We ran HISS on C₃Se₈ (space group #2) (P = 1 GPa) and found that its theoretical E_gap is 1.89 eV.

When Cu substituting for Ge in Y2GeO5 (space group C2/c) (1 in 4) is calculated with PBEsol+DMFT, the largest lasting magnetic moment of any d shell in the paramagnetic regime is 0.431 μ_B and the largest instantaneous d-shell magnetic moment is 0.958 μ_B.

We ran r2SCAN on amorphous Zn41Sn40Zr19 oxide (remark: a learned potential made the glass) and found that its static k value is 15.8.

We ran LDA on BiSb2As5Te6 (space group Pm) (remark: doubtful: it relaxed to a cell whose proportions differ from the given one's by over 8%) and found that its E_form is -0.03 eV/atom.

When Y₃PtAg₂ intermetallic (space group #123) is calculated with PBEsol, the atomic volume is 22.1 Å³ per atom.

We ran r2SCAN on cobalt nickel boride (Co₃Ni₄B₃) (space group #186) and found that its magnetization M is 0.41 μ_B/atom.

We ran r2SCAN+rVV10 on AgIBr (space group #2) and found that its ⟨q_Bader⟩(Ag) is 0.48 e, its ⟨q_Bader⟩(I) is 0.01 e and its ⟨q_Bader⟩(Br) is -0.49 e.

Experimentally, SrSe (Fm-3m) has a volume of 30.23 Å³/atom (diffraction). We ran rSCAN on strontium selenide (SrSe) (space group #160) and found that its atomic volume is 31.1 Å³ per atom.

When strontium silver oxide (SrAg₂O₂) (space group #141) is calculated with r2SCAN, the E_form is -1.28 eV/atom.

When a F monovacancy in K₂GeF₆ (space group #164) (optimal growth conditions for forming the defect) is calculated with r2SCAN with HSE06 band edges, the formation energy ΔE_f with the Fermi level at the center of the bandgap is 0.19 eV.

Measurements on LaCrO3 (Pnma) find a density of 6.65 g/cm³ (theoretical full density). We ran r2SCAN+U on orthorhombic LaCrO₃ and found that its E_above_hull is 0.0 meV per atom and its density is 6.73 g/cc.

When zinc gold tin sulfide (ZnAu₂SnS₄) (space group #12) is calculated with r2SCAN, the atomic volume is 21.9 Å³ per atom.

When Ca2TeO5 (space group C2/c) is calculated with r2SCAN, the ν of the strongest IR band is 296 cm⁻¹, the IR intensity of the most intense mode is 983 km/mol, the total infrared absorption intensity is 5413 km/mol and the largest ω_LO among the polar modes is 786 cm⁻¹.

When the PtSi–Ge (110) interface is calculated with r2SCAN, the interface energy per unit area is 0.70 J m-2.

When barium gold arsenide (Ba₂AuAs) (space group #225) is calculated with MACE-MPA-0 (machine-learned potential), the lowest optical phonon frequency at Γ (imaginary shown as negative) is 49.36 cm⁻¹.

We ran r2SCAN+SOC on conduction electrons in SrPdTeO₆ (space group #149) and found that its S at carrier concentration 1e+18 cm⁻³ and T = 900 K is -811 μV/K, its S at carrier concentration 1e+19 cm⁻³ and T = 900 K is -613 μV/K, its S at carrier concentration 1e+20 cm⁻³ and T = 900 K is -415 μV/K and its S at carrier concentration 1e+21 cm⁻³ and T = 900 K is -217 μV/K.

We ran r2SCAN on La₅B₄N₉ (space group #57) and found that its bulk elastic modulus is 133 GPa.

We ran r2SCAN+U+rVV10 on KCu₂H₃P₂O₈F₂ (space group #12) and found that its atomic volume is 10.8 Å³ per atom.

We ran SevenNet-0 (machine-learned potential) on CoAsTe (space group #31) and found that its G_H is 25.50 GPa, its polycrystalline Young's modulus (Hill) is 70.16 GPa, its ν_VRH is 0.376, its v_L (polycrystal) is 4.052 km/s, its transverse sound velocity v_t of the polycrystalline aggregate is 1.808 km/s and its elastic Debye temperature θ_D is 229.4 K.

We ran r2SCAN+rVV10 and r2SCAN on Al₂SiTe (space group #122) and found that its wavenumber of the most intense Raman band is 296 cm⁻¹, its area percentage of the strongest Raman peak is 30, its Raman efficiency (strongest line) is 710 ×10⁻⁹ per cm per sr, its summed Raman efficiency ΣS_i (all peaks) is 2400 ×10⁻⁹ per cm per sr and its Tr(ε_∞)/3 is 9.69.

When Ta on W's site in Rb2WO4 (space group C2/m) is calculated with r2SCAN with HSE06 band edges (remark: further charges may be stable), the zero-phonon line energy E_ZPL for capture of an electron by the defect with charge 0 is 3.65 eV, the relaxation energy for electron capture in charge state 0 is 0.92 eV, the ⟨ħω⟩ (e⁻ capture, initial q = 0) is 46 meV, the lower bound on the electron–phonon coupling strength (Huang–Rhys S) for electron capture at defect charge 0 is 20.0, the configuration-coordinate crossing-point barrier for electron capture by the 0 charge state is 2.01 eV and the PL peak position for radiative electron capture by the 0 charge state is 2.72 eV.

We ran r2SCAN+SOC on Ra2In2O5 (space group Ima2) and found that its magnitude of the valence-band spin splitting is 0.00 meV and its conduction-band spin splitting is 0.00 meV.

When lithium manganese chloride (Li₅MnCl₈) (space group #65) is calculated with r2SCAN+SOC, the μ_orb of Mn (spins ∥ b) is -0.008 μ_B.

We ran r2SCAN on cesium iridium telluride (CsIrTe₂) (space group #164) and found that its theoretical E_gap is 1.15 eV.